Calculated properties

LaIrNi [Imma]; MS-B86bl; DOS near EF (about ±0.2 eV): 0.702 states/eV per atom
La₃WO₆(BO₃) [P6₃]; r2SCAN; spontaneous polarisation: 37.5 μC/cm²; upper bound on the polarization switching barrier: 19.3 meV/atom; polar double-well depth (upper bound): 19.3 meV/atom; upper limit of the intrinsic coercive field: 11.4 MV/cm; energy difference ΔE (non-polar reference minus polar structure): 19.3 meV/atom
LiCuFeSnS₄ [Pc]; r2SCAN; shear modulus: 23 GPa; Young's modulus: 60 GPa
K₂InTiCl₆ [P1̄]; r2SCAN+U+rVV10; electron effective mass mn* (density of states): 3.9 m_e; effective density of states at the conduction band edge at 300 K: 1.9e+20 cm^-3; separation between the lowest conduction band and the next one of the same spin: 0.03 eV; ΔE from CBM to opposite-spin CBM: 0.59 eV; mh*: 4.2 m_e; hole density-of-states effective mass: 4.4 m_e
RaHBr [P4/nmm]; r2SCAN+rVV10; nearest-neighbour Ra–H distance: 2.76 angstrom; nearest-neighbour Ra–Br distance: 3.45 angstrom
KCdAu₃(CN)₆ [P312]; r2SCAN; average K Bader charge: 0.88 e; average Cd Bader charge: 1.43 e; average Au Bader charge: 0.34 e; average C Bader charge: 0.90 e; average N Bader charge: -1.46 e
TiB(001) on an AcOBr(001) substrate; r2SCAN+rVV10; shortest interatomic distance across the interface: 2.69 angstrom; interface dipole barrier: 0.54 eV
LaCrSe₃ [Pnma]; r2SCAN shifted to the HSE06 gap; refractive index n along [100] at λ = 589 nm: 3.73; index of refraction for b-polarized light (589 nm): 3.59; c-axis refractive index at 589 nm: 3.77
SrB₂C₂ [I4/mcm]; r2SCAN + SOC (remark: The undoped crystal's own electrons and holes change the coefficient by 10 μV/K or more up to 10¹⁸ per cm³ at 600 K and up to 10¹⁹ at 900 K, and the second set's often at heavier doping and lower temperature too. Those values hang on the gap, and on giving electrons and holes the same relaxation time. r2SCAN usually makes a gap too narrow. HSE06 gives these bands a gap of 0.85 eV); intrinsic conductivity per unit relaxation time (σ/τ) at T = 300 K: 8.4e-05 ×10¹⁸ per Ω m s; intrinsic conductivity per unit relaxation time (σ/τ) at T = 600 K: 0.051 ×10¹⁸ per Ω m s; intrinsic conductivity per unit relaxation time (σ/τ) at T = 900 K: 0.58 ×10¹⁸ per Ω m s
Mg16ZnAl12 [I-43m]; r2SCAN; magnetic moment per atom: 0.00 Bohr magnetons per atom
CrTiNbSe₄ [Cm]; r2SCAN; shear modulus: 43 GPa; Young's modulus: 106 GPa
Ba₃Sc(CO₃)F₇ [Cmcm]; r2SCAN; energy above the hull (EAH): 0.0 meV/atom; cohesion energy: 5.82 eV/atom; density: 4.68 g/cm³
interface of β-Al₀.₇₅In₀.₂₅GaO₃ with β-(Al₀.₃₇₅Ga₀.₆₂₅)₂O₃, pseudomorphic on β-Ga₂O₃(2̄01); a dielectric-dependent hybrid + SOC (remark: this method failed a lab check: barrier for holes); valence band offset (first layer relative to the second layer): 0.159 eV
Y2Ru12Si7 [P-6]; r2SCAN; bare Drude plasma energy: 2.01 eV; lowest bare plasma energy over all polarisations: 1.25 eV; energy of the lowest plasmon mode: 20.74 eV; αs (opaque sample): 40 %; T_vis of a 10 nm film: 20 %; spectral extent of optical hyperbolicity: 0.00 eV
LuScB2O6 [R-3]; r2SCAN; minimum optical phonon frequency ω_min at the Γ point (imaginary modes negative): 131.1 cm-1; average high-frequency dielectric constant: 3.438; orientationally averaged refractive index in the long-wavelength limit: 1.854; Δn (ne − no): -0.084
zinc-blende BP [F-43m], +2% uniaxial strain along [110]; CHGNet 0.3.0 (machine-learned potential); average volume per atom: 11.8 Å3/atom; vs experiment: unstrained BP (F-43m): volume 11.68 Å³/atom (diffraction)
copper bismuthate [I4cm], 300 K; r2SCAN; phononic part of the thermal conductivity: 5.6 W/m-K; monoisotopic lattice thermal conductivity: 5.7 W/m-K; lattice thermal conductivity of a polycrystal with 100 nm grains: 3.9 W/m-K; thermal diffusivity α (lattice only): 2.6 mm²/s; constant-volume heat capacity: 2.19 MJ/(m³ K); anharmonic phonon linewidth as a percentage of phonon frequency (weighted by heat capacity): 2.4
a-HfO₂-Al₂O₃-La₂O₃-ZrO₂ (16.4 mol% Al₂O₃, 16.4 mol% ZrO₂ and 9.4 mol% La₂O₃, balance HfO₂); r2SCAN+rVV10 (remark: a learned potential made the glass); average Born effective charge of Al: 2.96 e; average Born effective charge of Hf: 4.84 e; average Born effective charge of La: 4.22 e; average Born effective charge of O: -2.38 e; average Born effective charge of Zr: 4.94 e
CsK3Na2Bi2 [P3m1]; r2SCAN+rVV10; energy above the hull (EAH): 24 meV/atom; cohesion energy: 1.88 eV/atom; density: 3.62 g/cm³; energy of formation including the spin-orbit interaction: -0.509 eV/atom
NbVO₄ [C2]; r2SCAN+U; Curie temperature TC: 124 K; mean-field transition temperature TMF: 205 K; ΘCW: 205 K; spin-wave bandwidth: 101 meV; spin-wave exchange stiffness D: 97 meV Å²; exchange stiffness A: 1.1 pJ/m
HfTeHI [R3m], freestanding sheet, 2-layer; r2SCAN+D3(BJ); energy of cleavage: 0.44 J/m²
La₃Ni₇B₂ [R3̄m]; r2SCAN; DOS at EF: 0.69 per eV per atom
delta-gallia; r2SCAN; Ga 4s orbital occupancy per atom: 0.5; barycentre of the filled part of the Ga 4s band referenced to the valence band edge Ev: -5.56 eV; Ga 4p orbital occupancy per atom: 0.7; barycentre of the filled part of the Ga 4p band referenced to the valence band edge Ev: -3.36 eV; O 2p orbital occupancy per atom: 4.9; barycentre of the filled part of the O 2p band referenced to the valence band edge Ev: -2.39 eV
SrRuRhP₂ [I4̄m2], (100) surface plane, 7.9 Å slab; r2SCAN; nearest-neighbor distance averaged over all atoms: 2.441 angstrom; separation of the film's two opposite outermost atomic planes: 7.464 angstrom; closest atom–atom distance: 2.239 angstrom